According to HSE06, Mg2SnSe4 (I-42m) has a calculated smallest direct gap of 2.782 eV, a shear modulus (Hill average) of 12.63 GPa, a Young's modulus (Hill average) of 32.61 GPa, an elastic constant C11 of 35.37 GPa, an elastic constant C12 of 16.35 GPa and an elastic constant C13 of 23.89 GPa.
According to r2SCAN, LaGa₂Al₂ (I4/mmm) has a nearest neighbours (Ga–Ga) of 2.54 Å, a nearest neighbours (Ga–Al) of 2.62 Å and a nearest neighbours (La–Ga) of 3.27 Å.
According to r²SCAN+rVV10, Cs₂MnSe₂ (Ibam) has an energy above hull of 0.0 meV/atom, a cohesive energy of 3.40 eV/atom and a density of 4.47 g/cm³.
In experiments on WO2Cl2 (Cc), the band gap is 2.8 eV (UV-vis diffuse reflectance). At the HSE06 level, WO2Cl2 (Pmc21) shows a calculated band gap of 3.22 eV.
At the HSE06 level, Sr₃CaPb₂Sn₂O₁₂ (P1) shows a mean electron effective mass of 0.40 m_e.
According to r²SCAN+U, MnTiTeO₆ (P3̄1c) has an elastic constant (C11) of 281 GPa, an elastic constant (C12) of 140 GPa, an elastic constant (C13) of 67.6 GPa, an elastic constant (C33) of 148 GPa, an elastic constant (C44) of 43.1 GPa and an elastic constant (C15) of -0.5 GPa.
At the r2SCAN level, Heᵢ in NbGe (P2₁3) (remark: in a cell of 16 atoms) shows a binding energy of one added He atom of -2.95 eV and a volume that one added He atom takes up of 7.1 Å³.
According to RPBE, Sc₃CrO₆ (R3̄) has a spin moment of Cr of 2.43 μB.